Calculated properties

Crystal  Symmetry  Case  Functional  Remark  Atomic volume [Å³ per atom]  experiment
GeIrV6  Pm-3  -  rVV10  -  14  -
Lu6N3OS2  C2/m  -  SevenNet-l3i5 (machine-learned potential)  -  15  -
F5NaRh  C2/c  -  DFT-r2SCAN  -  14  -
Al2Au2S3Se  Pm  -  HSE06+D3  -  24  -
Hg3Be2S5  R3m  -  MACE-MPA-0+D3(BJ) (machine-learned potential)  -  21  -
BrClK2  P4/mmm  1/1 superlattice  r²SCAN+D4  -  33  -
magnesium metasilicate (MgSiO3)  P21/m  -  SevenNet-0+D3(BJ) (machine-learned potential)  -  11  MgSiO3 (Pbca): volume 10.39 Å³/atom (diffraction)
B6GdH24K3  P21/c  -  DFT-r2SCAN  -  11  -
AlInN2  I-42d  -1% axial strain in the [001] direction  DFT-r2SCAN  -  13  -
Al7As3NP3  R3m  -  GFN1-xTB (tight binding)  -  20  -
LiMg2AlV4O8  I-42d  -  r²SCAN+U  -  9  -
Br2OTl4  P21/m  -  r²SCAN+rVV10  -  30  -
Ti0.5Ru0.5  P63/mmc  disordered solid solution  DFT-r2SCAN  The cell didn't keep the structure that is given, since the atoms of one kind of site moved 0.44 Å together, its atoms lie 0.43 Å (rms) from their sites and it was strained by 11%, so its values are those of a distorted form  15  -
Co3Ga2Ni3  Pmmm  (001)-plane biaxial strain: +3.6%  CHGNet 0.3.0 (machine-learned potential)  -  12  -
InNi3  I4/mmm  -  r²SCAN+rVV10  -  12  -
Au3Sn  Fm-3m  -  DFT-PBEsol  -  19  -
V2CrPt9  P4/mmm  -  DFT-r2SCAN  -  15  -
lanthanum zinc pentaborate (LaZnB5O10)  P21/c  -  DFT-r2SCAN  -  9  volume 9.43 Å³/atom (295 K, diffraction)
AgAs2CoPd2  P-4m2  -  DFT-HSE06  doubtful  16  -
PbSSe  P-4m2  -  rev-vdW-DF2  -  28  -
Cr2Mn3Ga  P-3m1  no spin  DFT-r2SCAN  -  11  -
Mg5Zr4  I4/mmm  (110)-plane biaxial strain: -2%  DFT-r2SCAN  -  22  -
Ge12Ni7O32Pb  Cm  -  r²SCAN+U  -  11  -
AgAuSc  I4mm  +2% axial strain in the [110] direction  DFT-r2SCAN  -  19  -